First-principles data

With HSE, we obtain for AlHf2NbO8 (space group I-4m2) (-0.8% (001) biaxial strain) a lattice parameter along the a axis of 6.648 Å, a unit-cell parameter c of 6.412 Å, a theoretical density of 7.089 g/cm^3, an average nearest-neighbour interatomic distance of 1.832 Å, a minimum distance from O to its nearest neighbors of 1.761 Å and a longest O–neighbour distance in the first coordination sphere of 1.808 Å.
With GGA-PBEsol, we obtain for tetragonal Mn2Sb (space group P4/nmm) a lattice parameter along the a axis of 3.856 Å and a unit-cell parameter c of 6.196 Å. When it is measured, a = 4.086, c = 6.57 Å (Cu2Sb type).
With optB88-vdW, we obtain for BaIrO3 (space group Pm-3m) a lattice parameter along the a axis of 4.053 Å. Measurements on it find a = 4.101 Å (diffraction).
With r²SCAN, we obtain for GaAl4B3P8 (space group Cm) a lattice parameter along the a axis of 12.69 Å, a cell parameter along the b axis of 7.260 Å and a unit-cell parameter c of 6.254 Å.
With r²SCAN, we obtain for N substituting for C (next to 3 Nb and 3 Zr) in ZrNb3Al2C2 (space group P3m1) (1 in 8) a lattice parameter along the a axis of 3.141 Å, a unit-cell parameter c of 14.13 Å, a mean distance between the dopant and its 6 nearest neighbours of 2.218 Å and a change in cell volume per atom of -0.514 %.
Calculations on hP12-WB2 (space group P63/mmc) with vdW-DF3-opt2 yield a lattice parameter along the a axis of 3.007 Å and a unit-cell parameter c of 14.036 Å. When WB2 (P63/mmc) is measured, a = 2.981 Å (powder, 300 K, X-ray diffraction).
Calculations on a Mn-on-Ru substitution (MnRu) in TiRu4Al3 (space group I4/mmm) (1-in-16 replacement) with r²SCAN yield a lattice parameter along the a axis of 4.262 Å, a unit-cell parameter c of 12.00 Å, a mean distance between the dopant and its 14 nearest neighbours of 2.810 Å and a change in cell volume per atom of 0.478 %.
With r²SCAN, we obtain for TaVPd6 (space group P4/mmm) a lattice parameter along the a axis of 5.569 Å and a unit-cell parameter c of 3.877 Å.